Simulation summary

La8Ge5Bi (space group I-4), Si-on-Ge substitution (site 1 of 2), 1 out of 10 by r2SCAN+SOC -> electronic density of states near the Fermi level (within about 0.4 eV) 0.597 states/eV per atom
Mo2N (space group I41/amd) by rVV10 -> average volume per atom 12.4 Å³/atom [experiment: volume = 11.76 Å³/atom (diffraction)]